Simulation summary

tetragonal TlS [I4/mcm], (110) surface by r2SCAN+rVV10 → E_vac − E_VBM 4.69 eV
Bi1 P3 Se2 Y6 [C2/m] by r2SCAN meta-GGA → lightness in the CIE L*a*b* color space 59, a* 1, color parameter b* -5, C* 5
Mg2MnRhAs2 [Ibam] by r2SCAN meta-GGA → bulk modulus B 90 GPa
Ni2ZnAl [Fm-3m] by r2SCAN meta-GGA → imaginary part of the interband dielectric function at 0.5 eV 7.0, imaginary part of the interband dielectric function at 0.75 eV 4.3, imaginary part of the interband dielectric function at 1 eV 6.1, imaginary part of the interband dielectric function at 1.25 eV 8.3, imaginary part of the interband dielectric function at 1.5 eV 9.9, imaginary part of the interband dielectric function at 2 eV 9.1
In1 Nb5 [P4/mmm] by r2SCAN meta-GGA → real permittivity ε′ at 633 nm -5.2, imaginary part of the dielectric constant at a wavelength of 633 nm 26
barium antimonate (11-20)/La4Ti3O12 (0001) heterojunction by r2SCAN+rVV10 with HSE06 band edges → valence-band edge of BaSb2O6 above that of La4Ti3O12 -0.43 eV, conduction-band edge of BaSb2O6 above that of La4Ti3O12 -0.06 eV
monoclinic ZrO2 [P21/c] by r2SCAN meta-GGA → highest phonon frequency ω_max 803 cm⁻¹, highest zone-centre LO frequency 803 cm⁻¹, centroid of the phonon DOS 375 cm⁻¹, ΘD from the first moment of the phonon DOS 719 K, maximum phonon gap 0 cm⁻¹, phonon zero-point energy EZP 69.7 meV atom⁻¹; vs experiment: ZrO2 (fluorite, Fm-3m): zone-centre LO phonon 680 cm⁻¹
Cu2 K1 Nb1 Se4 [Ama2], Mg-for-Cu substitution (MgCu), 4a (0, 0, 0.26) by r2SCAN+rVV10 with HSE06 band edges → number of unpaired electrons per defect of charge +1 0.00, number of unpaired electrons per defect of charge 0 1
In2 La1 S6 Y1 [Pmn21] by r2SCAN+SOC (remark: doubtful: the cell and its end members may not have kept one structure) → ΔE_mix vs. Pnma YInS3 and Pnma LaInS3 2.036 meV atom⁻¹
Ga3 Sn2 Y3 Zn1 [P-62m] by r2SCAN meta-GGA → 4d-projected local density of states at the Fermi level per eV per yttrium atom 0.68, 3d-projected local density of states at the Fermi level per eV per zinc atom 0.014, 4s-projected local density of states at the Fermi level per eV per gallium atom 0.036, 4p-projected local density of states at the Fermi level per eV per gallium atom 0.19, 5s-projected local density of states at the Fermi level per eV per tin atom 0.011, 5p-projected local density of states at the Fermi level per eV per tin atom 0.17
ordered Hg0.2Zn0.8S [I-4], ε_biax = +0.8% in the (001) plane by SevenNet-0 (machine-learned potential) → cell volume per atom 21.6 Å³/atom
Ag2 Te6 Ti1 V2 [C2/m] by r2SCAN+rVV10 → Te 5s orbital occupancy per atom 1.8, occupied Te 5s band center relative to the Fermi level -11.41 eV, Te 5p orbital occupancy per atom 4.5, occupied Te 5p band center relative to the Fermi level -3.02 eV
Cs4 H10 Mg3 [Cmce], missing H atom (VH), 8f (0, 0.26, 0.35) by r2SCAN with HSE06 band edges → number of unpaired electrons per defect of charge +1 0.00, number of unpaired electrons per defect of charge 0 1, number of unpaired electrons per defect of charge -1 0.00
Ba1 Mg2 Sb2 [P-3m1], electron carriers by r2SCAN with spin–orbit coupling (remark: The undoped crystal's own electrons and holes change the coefficient by 10 μV/K or more up to 10¹⁸ per cm³ at 900 K, and the second set's often at heavier doping and lower temperature too. Those values hang on the gap, and on giving electrons and holes the same relaxation time. r2SCAN usually makes a gap too narrow. HSE06 gives these bands a gap of 1.14 eV) → maximum PF/τ at 300 K 16 ×10¹⁰ W/(m K² s), maximum PF/τ at 600 K 43 ×10¹⁰ W/(m K² s), maximum PF/τ at 900 K 68 ×10¹⁰ W/(m K² s)
In1 Ir1 Li2 [F-43m] by r2SCAN meta-GGA → ρ(300 K) 7.7 μΩ·cm
B4 Cr3 [Immm], neutral missing B atom (VB), Wyckoff position 4i (0, 0, 0.43), B-rich limit by r2SCAN meta-GGA → formation energy before geometry optimization 1.71 eV, total magnetic moment change ΔM 0.4 Bohr magnetons
Ag1 Cl4 Hg1 Na1 [Imma] by r2SCAN+rVV10 → energy above hull (E_hull) 24 meV atom⁻¹, crystal binding energy relative to isolated atoms 2.61 eV atom⁻¹, crystal density 4.84 g/cm^3, formation enthalpy with spin-orbit coupling -1.139 eV atom⁻¹
ordered Hf0.5Zr0.5Rh2Zn [P4/mmm] by r2SCAN meta-GGA → Hf 5d orbital occupancy per atom 3.0, occupied Hf 5d band center relative to the Fermi level -3.40 eV, Zr 4d orbital occupancy per atom 3.0, occupied Zr 4d band center relative to the Fermi level -3.30 eV, Rh 4d orbital occupancy per atom 8.5, occupied Rh 4d band center relative to the Fermi level -3.06 eV
C6H4CsNO3 [P21/c], missing C atom (VC), 4e (0.49, 0.0, 0.66) by r2SCAN+rVV10 with HSE06 band edges (remark: further charges may be stable) → E_ZPL (electron capture, initial charge +1) 2.81 eV, lattice relaxation energy for electron capture by the +1 charge state 0.66 eV, mean phonon energy of the q → q − 1 electron-capture transition with q = +1 146 meV, peak photon energy emitted if electron capture by the +1 charge state is radiative 2.14 eV, 300 K emission peak width (FWHM) for capture of a CBM electron by the +1 charge state 0.74 eV
Hg8Zn3CoTe12 [P1], (11-1) surface by r2SCAN+rVV10 (remark: may be polar) → E_surf 0.40 J/m²
Co1 Pd3 [Pmm2] by r2SCAN with spin–orbit coupling → spin-only saturation magnetization μ₀M_s 0.62 T; vs experiment: Co1 Pd3 (alloy, Fm-3m): saturation moment per atom 0.85 μB (magnetic induction)
Sn3SbTe2 [Immm] by r2SCAN+rVV10 → ρλ along the worst axis 22.5 ×10⁻¹⁶ Ω m²
TeF4 [P212121] by r2SCAN+rVV10 → vibrational free energy at 50 K 50 meV atom⁻¹, vibrational free energy at 100 K 47 meV atom⁻¹, vibrational free energy at 200 K 32 meV atom⁻¹, vibrational free energy at 600 K -105 meV atom⁻¹, vibrational free energy at 1000 K -312 meV atom⁻¹
ordered CdSe0.75Te0.25 [Pm] by DFT (PBEsol) → cell volume per atom 29.6 Å³/atom